r2SCAN+U predicts that VO2 [Cc] has an atomic volume of 11.3 Å^3/atom. In the lab, VO2 (P21/c) shows a volume of 9.84 Å³/atom (diffraction).